[PBEsol] Cu2Co3In3 (space group P-62m, #189): volume = 15.1 Å^3/atom
[r2SCAN] Ta2RhSi2 (space group C2/m, #12): volume = 14.9 Å^3/atom
[r2SCAN] AlGe2P (space group R3m, #160): volume = 21.8 Å^3/atom
[r2SCAN+rVV10] ErY3S6 (space group R-3, #148): volume = 25.3 Å^3/atom
[r2SCAN] NaNpWO4(SO4) (space group C2, #5): volume = 13.0 Å^3/atom
[HSE06] Mg2SiS4 (space group P-3m1, #164), uniaxial [11-20] strain of -1%: volume = 19.8 Å^3/atom
[LDA] YScAu2Ge2 (space group P3m1, #156): volume = 18.7 Å^3/atom
[HSE06] Sm3AlGeS7 (space group P63): volume = 22.1 Å^3/atom
[r2SCAN] Ti2ZnGa3 (space group Cmmm, #65): volume = 15.2 Å^3/atom
[PET-OMat-S (machine-learned potential)] Cd3SSe2 (space group Immm, #71): volume = 22.8 Å^3/atom
[r2SCAN] La2Ni3Rh (space group R-3m, #166): volume = 16.8 Å^3/atom
[PBEsol] YCuS2 (space group Pnma, #62): volume = 20.0 Å^3/atom [measured: volume 21.06 Å³/atom (diffraction)]